Cs2MnSe2 (space group Ibam, orthorhombic) / r2SCAN+rVV10 / density: 4.47 g/cm³ / energy above competing phases: -35 meV/atom / cohesive energy: 3.40 eV/atom
SrPb4Te5 (space group Immm, orthorhombic) / r2SCAN+rVV10 / density: 7.41 g/cm³ / energy above competing phases: 10 meV/atom / cohesive energy: 3.48 eV/atom
Pb26HgS27 (space group Fm-3m, cubic) / r2SCAN+rVV10 / density: 7.61 g/cm³ / energy above competing phases: 11 meV/atom / cohesive energy: 3.67 eV/atom
Hf4AuH4 (space group P-4m2, tetragonal), no spin / r²SCAN / density: 13.22 g/cm³ / cohesive energy: 4.76 eV/atom / states at Fermi level: 0.382 per eV per atom
Bi(IO3)(SO4) (space group P2_1/c, monoclinic) / r2SCAN+rVV10 / density: 6.00 g/cm³ / energy above competing phases: 17 meV/atom / cohesive energy: 3.82 eV/atom
Sc6In3P2N (space group C2/m, monoclinic) / r²SCAN / density: 4.692 g/cm³ / mean distance to the nearest neighbour: 2.539 Å / lattice constant a: 6.125 Å / lattice constant b: 10.60 Å / lattice constant c: 7.799 Å / β of the conventional cell: 105.2 °
YB2C2 (space group I4/mcm) / r²SCAN / density: 4.38 g/cm³ / energy above competing phases: 7 meV/atom / cohesive energy: 6.86 eV/atom / states at Fermi level: 0.19 per eV per atom
amorphous Al57Ti29Hf14 oxide / r2SCAN+rVV10 (remark: a learned potential made the glass) / density: 4.57 g/cm³
CaC4S4 (space group I4_1/amd, tetragonal) / r²SCAN / density: 1.672 g/cm³ / mean distance to the nearest neighbour: 1.663 Å / lattice constant a: 8.846 Å / lattice constant c: 10.98 Å / mean distance from the S site to its first shell of neighbours: 1.692 Å
AlCr2TiN4 (space group P4/mmm, tetragonal) / r²SCAN / density: 5.48 g/cm³ / energy above competing phases: 86 meV/atom / cohesive energy: 5.54 eV/atom / states at Fermi level: 0.19 per eV per atom
Sc2Co3Ga (space group P6_3/mmc, hexagonal) / r²SCAN / density: 6.41 g/cm³
SnIr2O7 (space group P2_1/c, monoclinic) / r2SCAN+rVV10 / density: 9.32 g/cm³ / energy above competing phases: 64 meV/atom / cohesive energy: 4.98 eV/atom / states at Fermi level: 0.23 per eV per atom
LuNi5 (space group P6/mmm, hexagonal) / GGA-PBEsol / density: 10.17 g/cm³ / mean distance to the nearest neighbour: 2.443 Å / lattice constant a: 4.762 Å / lattice constant c: 3.896 Å / mean distance from the Lu site to its 18 nearest neighbours: 2.967 Å [experiment: a = 4.834, c = 3.969 Å (diffraction)]
CsLaTe2 (space group R-3m, rhombohedral) / r2SCAN+rVV10 / density: 5.10 g/cm³ / energy above competing phases: -110 meV/atom / cohesive energy: 4.26 eV/atom
Ba3Sr3Ge4 (space group Amm2) / r²SCAN / density: 4.61 g/cm³
NbMoMn3P5 (space group P2_1/m, monoclinic) / r2SCAN+rVV10 / density: 5.98 g/cm³ / energy above competing phases: 20 meV/atom / cohesive energy: 4.80 eV/atom / states at Fermi level: 0.42 per eV per atom
In3Ga2Sb4As (space group I-4m2) / r²SCAN / density: 5.550 g/cm³ / mean distance to the nearest neighbour: 2.691 Å / lattice constant a: 4.454 Å / lattice constant c: 31.55 Å / mean distance from the Sb site to its 4 nearest neighbours: 2.744 Å
TbMoO4Cl (space group C2/m, monoclinic) / HSE06 / density: 4.82 g/cm³ / energy above competing phases: -21 meV/atom
Sr4ZnO5 (space group Pca2_1, orthorhombic) / r²SCAN / density: 5.08 g/cm³ / energy above competing phases: 26 meV/atom / cohesive energy: 4.97 eV/atom
a-La19.9Nb14.4O65.8 / r2SCAN+rVV10 (remark: a learned potential made the glass) / density: 5.68 g/cm³
KCrO2 (space group P6_3/mmc, hexagonal) / r2SCAN+U / density: 4.27 g/cm³ / energy above competing phases: -68 meV/atom
MnSb2Se4 (space group C2/m, monoclinic) / r2SCAN+rVV10 / density: 5.58 g/cm³ / energy above competing phases: -2 meV/atom / cohesive energy: 3.31 eV/atom
Ag2SiO5 (space group P-1) / r²SCAN / density: 4.64 g/cm³ / energy above competing phases: 118 meV/atom / cohesive energy: 4.17 eV/atom / states at Fermi level: 0.11 per eV per atom
MgBe4TeSe4 (space group P2_1, monoclinic) / r2SCAN+rVV10 / density: 4.25 g/cm³ / cohesive energy: 3.98 eV/atom
KAgH3 (space group I4/mmm, tetragonal) / r²SCAN / density: 3.678 g/cm³ / mean distance to the nearest neighbour: 1.933 Å / lattice constant a: 5.591 Å / lattice constant c: 8.666 Å
a-Si20.4Al11.1Zn5.6O63 / r2SCAN+rVV10 (remark: a learned potential made the glass) / density: 2.782 g/cm³ / Young's modulus: 83.418 GPa / mean coordination of the cations: 4.113 / mean bond length: 1.730 Å / formation energy: -2.869 eV/atom
a-Ti21.2Bi5.1Si4.4Nb3O66.3 / r2SCAN+rVV10 (remark: a learned potential made the glass) / density: 4.655 g/cm³ / Young's modulus: 97.762 GPa / mean coordination of the cations: 5.430 / mean bond length: 1.973 Å / formation energy: -2.959 eV/atom
amorphous Ge26Te74 / r2SCAN+rVV10 (remark: a learned potential made the glass) / density: 5.41 g/cm³
BaPdP2O7 (space group C2/c, monoclinic) / r2SCAN+rVV10 / density: 4.49 g/cm³ / energy above competing phases: 49 meV/atom / cohesive energy: 5.42 eV/atom
TiTaReOs (space group F-43m, cubic) / HSE06 / density: 16.35 g/cm³ / energy above competing phases: 34 meV/atom
amorphous Hf83Al17 oxide / r2SCAN+rVV10 (remark: a learned potential made the glass) / density: 8.75 g/cm³
MnFeCo2 (space group P4/mmm, tetragonal) / r²SCAN / density: 8.22 g/cm³ / energy above competing phases: 19 meV/atom / states at Fermi level: 0.47 per eV per atom